{"formula": "Fe3Co2Ga", "sg": "P4/mmm, #123", "xc": "r2SCAN meta-GGA", "anisotropy field μ0H_a (r2SCAN) [T]": 0.6, "κ (magnetic hardness, r2SCAN)": 0.41, "theoretical (BH)_max (r²SCAN) [kJ/m³]": 630, "magnetization μ_0M (r2SCAN) [T]": 1.89}
{"formula": "Zn2SSe", "sg": "P-4m2, #115", "case": "(001) plane strained biaxially by +4.5%, remaining dimensions unchanged", "xc": "DFT (PBEsol)", "lowest zone-center optical phonon frequency (negative if imaginary) [cm-1]": 82.72}
{"formula": "rock-salt YAs", "sg": "Fm-3m", "xc": "r2SCAN meta-GGA", "volume per atom [Å^3/atom]": 24.7, "expt.": "volume 24.21 Å³/atom (diffraction)"}
{"formula": "cadmium silicon phosphide chalcopyrite", "xc": "r²SCAN+rVV10", "volume per atom [Å^3/atom]": 21.1}
{"formula": "Na2O2 (sodium peroxide)", "sg": "P-62m, #189", "xc": "r2SCAN meta-GGA", "volume per atom [Å^3/atom]": 12.1, "expt.": "volume 12.40 Å³/atom (diffraction)"}
{"formula": "MgPb3S4", "sg": "Pm-3m, #221", "xc": "DFT (PBE)", "DOS within ~0.4 eV of E_F [states/eV per atom]": 0.029}
{"formula": "CdO", "sg": "Fm-3m", "xc": "PBE+D3", "volume per atom [Å^3/atom]": 13.6, "expt.": "volume 12.95 Å³/atom (diffraction)"}
{"formula": "Sr3Pb2Mn5O15", "sg": "R-3m, #166", "xc": "r²SCAN+U", "density [g/cm³]": 6.78, "ΔE vs. competing phases [meV atom⁻¹]": 41}
{"formula": "ordered inverse spinel magnesium orthostannate", "sg": "P4122, #91", "xc": "r2SCAN meta-GGA", "density [g/cm³]": 4.76, "ΔE vs. competing phases [meV atom⁻¹]": -11, "energy of cohesion [eV/atom]": 5.09, "expt.": "Mg2SnO4 (Fd-3m): density 4.74 g/cm³"}
{"formula": "CrOF", "sg": "P41212, #92", "xc": "r²SCAN+rVV10", "largest site-resolved magnetic moment [μB]": 2.27, "magnetization [T]": 0.00, "FM stabilisation energy against the most favourable competing order [meV per magnetic atom]": -17.6}
{"formula": "fcc platinum", "xc": "MACE-MPA-0 (machine-learned potential)", "volume per atom [Å^3/atom]": 15.7, "expt.": "volume 15.08 Å³/atom (diffraction)"}
{"formula": "ZrCd3", "sg": "Pm-3m, #221", "xc": "r2SCAN meta-GGA", "net spin moment [Bohr magnetons per atom]": 0.00}